Q: What does r2SCAN+rVV10 shifted to the HSE06 gap give for C12H16CaN12O16Rb2 (C2/m)?
A: The n(0) is 1.66, the ε_∞ is 2.75, the index of refraction n for 589 nm light is 1.68, the long-wavelength refractive-index anisotropy is 0.321, the birefringence at 589 nm is 0.343 and the Abbe's number is 43.

Task: estimate the r2SCAN+U shifted to the HSE06 gap result for MgTi2O4 (P21).
Answer: n(0) 2.07, ε_∞ 4.29, index of refraction n for 589 nm light 2.22, long-wavelength refractive-index anisotropy 0.275, birefringence at 589 nm 0.457 and lowest photon energy with direct absorption coefficient α_dir ≥ 1 μm⁻¹ 2.32 eV

Q: What does r2SCAN+rVV10 shifted to the HSE06 gap give for C16H12N2NiO5 (P-1)?
A: The n(0) is 1.78, the ε_∞ is 3.18, the index of refraction n for 589 nm light is 1.84, the long-wavelength refractive-index anisotropy is 0.359, the birefringence at 589 nm is 0.413 and the Abbe's number is 20.

Task: estimate the r2SCAN+rVV10 shifted to the HSE06 gap result for NaTlCeS3 (P21/m).
Answer: n(0) 2.70, ε_∞ 7.28, index of refraction n for 589 nm light 3.08, long-wavelength refractive-index anisotropy 0.156, birefringence at 589 nm 0.271 and lowest photon energy with direct absorption coefficient α_dir ≥ 1 μm⁻¹ 1.62 eV

Task: estimate the r2SCAN+rVV10 shifted to the HSE06 gap result for C5H5CoN7O2 (P21/c).
Answer: n(0) 1.84, ε_∞ 3.38, index of refraction n for 589 nm light 1.89, long-wavelength refractive-index anisotropy 0.392, birefringence at 589 nm 0.425 and Abbe's number 22

Task: estimate the r2SCAN shifted to the HSE06 gap result for Cu3Mo2O10 (P21/c).
Answer: n(0) 2.66, ε_∞ 7.07, index of refraction n for 589 nm light 2.33, long-wavelength refractive-index anisotropy 0.600, birefringence at 589 nm 0.324 and lowest photon energy with direct absorption coefficient α_dir ≥ 1 μm⁻¹ 1.34 eV

Q: What does r2SCAN shifted to the HSE06 gap give for ErOF (R-3m)?
A: The n(0) is 1.77, the ε_∞ is 3.12, the index of refraction n for 589 nm light is 1.78, the long-wavelength refractive-index anisotropy is 0.024, the birefringence at 589 nm is 0.025 and the Abbe's number is 65.

Task: estimate the r2SCAN shifted to the HSE06 gap with spin–orbit coupling result for AcPaSi2O8 (I-4m2).
Answer: n(0) 1.90, ε_∞ 3.59, index of refraction n for 589 nm light 1.94, long-wavelength refractive-index anisotropy 0.084, birefringence at 589 nm 0.088 and Abbe's number 26

Q: What does r2SCAN+rVV10 shifted to the HSE06 gap give for C18H26Cl2N2 (P-1)?
A: The n(0) is 1.74, the ε_∞ is 3.02, the index of refraction n for 589 nm light is 1.79, the long-wavelength refractive-index anisotropy is 0.300, the birefringence at 589 nm is 0.357 and the Abbe's number is 20.

Q: What does r2SCAN shifted to the HSE06 gap give for Rb2RuO4 (Pnma)?
A: The n(0) is 1.84, the ε_∞ is 3.40, the index of refraction n for 589 nm light is 1.92, the long-wavelength refractive-index anisotropy is 0.045, the birefringence at 589 nm is 0.051 and the lowest photon energy with direct absorption coefficient α_dir ≥ 1 μm⁻¹ is 2.72 eV.

Q: What does r2SCAN+rVV10 shifted to the HSE06 gap give for Nb3ICl7 (P3m1)?
A: The n(0) is 2.57, the ε_∞ is 6.62, the index of refraction n for 589 nm light is 2.20, the long-wavelength refractive-index anisotropy is 0.410, the birefringence at 589 nm is 0.100 and the lowest photon energy with direct absorption coefficient α_dir ≥ 1 μm⁻¹ is 1.30 eV.

Q: What does r2SCAN+rVV10 shifted to the HSE06 gap give for Cs2HfI2Br4 (I4/mmm)?
A: The n(0) is 1.95, the ε_∞ is 3.79, the index of refraction n for 589 nm light is 2.02, the long-wavelength refractive-index anisotropy is 0.056, the birefringence at 589 nm is 0.076 and the Abbe's number is 17.

Task: estimate the r2SCAN+rVV10 shifted to the HSE06 gap result for Fr2CaBr2Cl2 (I4/mmm).
Answer: n(0) 1.69, ε_∞ 2.87, index of refraction n for 589 nm light 1.72, long-wavelength refractive-index anisotropy 0.011, birefringence at 589 nm 0.012 and Abbe's number 41

Q: What does r2SCAN+rVV10 shifted to the HSE06 gap give for C18H13BrN2O2 (Pc)?
A: The n(0) is 1.96, the ε_∞ is 3.85, the index of refraction n for 589 nm light is 2.11, the long-wavelength refractive-index anisotropy is 0.482, the birefringence at 589 nm is 0.681 and the Abbe's number is 5.6.

Q: What does r2SCAN+rVV10 shifted to the HSE06 gap give for (C6H18N2)Cl2 (P-1)?
A: The n(0) is 1.62, the ε_∞ is 2.61, the index of refraction n for 589 nm light is 1.63, the long-wavelength refractive-index anisotropy is 0.034, the birefringence at 589 nm is 0.037 and the Abbe's number is 59.

Task: estimate the r2SCAN shifted to the HSE06 gap result for ZnGeP (C2/m).
Answer: n(0) 3.80, ε_∞ 14.5, index of refraction n for 589 nm light 4.21, long-wavelength refractive-index anisotropy 0.238, birefringence at 589 nm 1.109 and lowest photon energy with direct absorption coefficient α_dir ≥ 1 μm⁻¹ 0.90 eV

Task: estimate the r2SCAN shifted to the HSE06 gap result for olivine-type LiInSiO4.
Answer: n(0) 1.72, ε_∞ 2.97, index of refraction n for 589 nm light 1.74, long-wavelength refractive-index anisotropy 0.016, birefringence at 589 nm 0.017 and Abbe's number 56

Task: estimate the r2SCAN+rVV10 shifted to the HSE06 gap result for Tl2BaBe2F8 (R-3m).
Answer: n(0) 1.68, ε_∞ 2.84, index of refraction n for 589 nm light 1.71, long-wavelength refractive-index anisotropy 0.022, birefringence at 589 nm 0.027 and Abbe's number 39

Q: What does r2SCAN shifted to the HSE06 gap give for ErMoB4 (Pbam)?
A: The n(0) is 5.34, the ε_∞ is 28.5, the index of refraction n for 589 nm light is 3.84, the long-wavelength refractive-index anisotropy is 0.473, the birefringence at 589 nm is 0.290 and the lowest photon energy with direct absorption coefficient α_dir ≥ 1 μm⁻¹ is 0.68 eV.

Q: What does r2SCAN+rVV10 shifted to the HSE06 gap give for NaAg2HfF8 (P2/m)?
A: The n(0) is 1.97, the ε_∞ is 3.86, the index of refraction n for 589 nm light is 1.34, the long-wavelength refractive-index anisotropy is 1.065, the birefringence at 589 nm is 0.823 and the lowest photon energy with direct absorption coefficient α_dir ≥ 1 μm⁻¹ is 1.18 eV.

Q: What does r2SCAN+rVV10 shifted to the HSE06 gap give for C16H18N2 (P-1)?
A: The n(0) is 1.94, the ε_∞ is 3.78, the index of refraction n for 589 nm light is 2.16, the long-wavelength refractive-index anisotropy is 0.795, the birefringence at 589 nm is 1.219 and the lowest photon energy with direct absorption coefficient α_dir ≥ 1 μm⁻¹ is 2.80 eV.

Task: estimate the r2SCAN+rVV10 shifted to the HSE06 gap result for BaCuPuTe3 (Cmcm).
Answer: n(0) 2.97, ε_∞ 8.79, index of refraction n for 589 nm light 2.96, long-wavelength refractive-index anisotropy 0.268, birefringence at 589 nm 0.229 and lowest photon energy with direct absorption coefficient α_dir ≥ 1 μm⁻¹ 1.16 eV

In experiments on BiB3O6 (C2), the refractive index is 1.7585 (single crystal, least principal value) and the electronic permittivity is 2.9 (monoclinic, single crystal, along b, 300 K, polarized IR reflectivity).
Q: What does r2SCAN shifted to the HSE06 gap with spin–orbit coupling give for alpha-BiB3O6 (C2)?
A: The n(0) is 1.82, the ε_∞ is 3.33, the index of refraction n for 589 nm light is 1.86, the long-wavelength refractive-index anisotropy is 0.131, the birefringence at 589 nm is 0.142 and the Abbe's number is 35.

Task: estimate the r2SCAN+rVV10 shifted to the HSE06 gap result for GaBr2 (R3c).
Answer: n(0) 2.02, ε_∞ 4.09, index of refraction n for 589 nm light 2.10, long-wavelength refractive-index anisotropy 0.001, birefringence at 589 nm 0.002 and Abbe's number 19

Task: estimate the r2SCAN+rVV10 shifted to the HSE06 gap result for CsK2CdCl5 (Immm).
Answer: n(0) 1.64, ε_∞ 2.70, index of refraction n for 589 nm light 1.66, long-wavelength refractive-index anisotropy 0.014, birefringence at 589 nm 0.015 and Abbe's number 43

Q: What does r2SCAN+rVV10 shifted to the HSE06 gap give for K2BaThSe4 (P2/m)?
A: The n(0) is 2.21, the ε_∞ is 4.87, the index of refraction n for 589 nm light is 2.35, the long-wavelength refractive-index anisotropy is 0.134, the birefringence at 589 nm is 0.175 and the lowest photon energy with direct absorption coefficient α_dir ≥ 1 μm⁻¹ is 3.40 eV.

Task: estimate the r2SCAN+rVV10 shifted to the HSE06 gap result for Na2LiTlCl6 (R3).
Answer: n(0) 1.76, ε_∞ 3.09, index of refraction n for 589 nm light 1.81, long-wavelength refractive-index anisotropy 0.027, birefringence at 589 nm 0.033 and Abbe's number 21

Q: What does r2SCAN shifted to the HSE06 gap give for YRhO3 (Pnma)?
A: The n(0) is 2.57, the ε_∞ is 6.60, the index of refraction n for 589 nm light is 2.77, the long-wavelength refractive-index anisotropy is 0.133, the birefringence at 589 nm is 0.186 and the lowest photon energy with direct absorption coefficient α_dir ≥ 1 μm⁻¹ is 2.86 eV.

Q: What does r2SCAN+U shifted to the HSE06 gap give for CoInF5 (C2/c)?
A: The n(0) is 1.51, the ε_∞ is 2.29, the index of refraction n for 589 nm light is 1.53, the long-wavelength refractive-index anisotropy is 0.018, the birefringence at 589 nm is 0.021 and the Abbe's number is 55.

Q: What does r2SCAN+rVV10 shifted to the HSE06 gap give for Li2PbGeCl6 (R3)?
A: The n(0) is 1.96, the ε_∞ is 3.84, the index of refraction n for 589 nm light is 2.02, the long-wavelength refractive-index anisotropy is 0.013, the birefringence at 589 nm is 0.017 and the Abbe's number is 23.

Task: estimate the r2SCAN+rVV10 shifted to the HSE06 gap result for Cs2CuNbSe4 (Fddd).
Answer: n(0) 2.27, ε_∞ 5.17, index of refraction n for 589 nm light 2.47, long-wavelength refractive-index anisotropy 0.208, birefringence at 589 nm 0.286 and lowest photon energy with direct absorption coefficient α_dir ≥ 1 μm⁻¹ 2.91 eV

Task: estimate the r2SCAN+rVV10 shifted to the HSE06 gap result for SrLaAgSe3 (Pnma).
Answer: n(0) 2.53, ε_∞ 6.40, index of refraction n for 589 nm light 2.77, long-wavelength refractive-index anisotropy 0.027, birefringence at 589 nm 0.068 and lowest photon energy with direct absorption coefficient α_dir ≥ 1 μm⁻¹ 2.30 eV